First-principles data

crystal; symmetry; method; remark; ΔHf [eV per atom]; experiment
La4PtCu3; Pmm2; DFT-r2SCAN; -; -0.43; -
CrSi; P213; DFT-r2SCAN; -; -0.17; formation enthalpy = -53.3 kJ/mol (298 K, Knudsen effusion mass spectrometry)
Ir4MnGe; P-3m1, No. 164; DFT-r2SCAN; -; -0.10; -
MgY2La3; P4/mmm, No. 123; DFT-r2SCAN; -; -0.01; -
AlSc2YN4; Pm, No. 6; SevenNet-l3i5 (machine-learned potential); -; -1.56; -
FeGeSe; P21/c, No. 14; DFT-r2SCAN; -; -0.06; -
MgLa2Ca; P4mm, No. 99; DFT (LDA); doubtful: it includes the strain energy of another functional's geometry; 0.02; -
Sn5C4O; R-3m, No. 166; DFT-HSE06; -; 0.93; -
SnZrS4; Pmn21, No. 31; r2SCAN+rVV10; -; -1.09; -
BiAgO2; P21/m, No. 11; DFT-PBEsol; -; -0.80; -
Li2SiSe3; Cc, No. 9; r2SCAN+rVV10; -; -0.99; -
TiMgO3; P-1, No. 2; DFT-r2SCAN; -; -3.11; TiMgO3 (R-3): formation enthalpy = -1570 kJ/mol (298 K, Kubaschewski's thermochemical tables)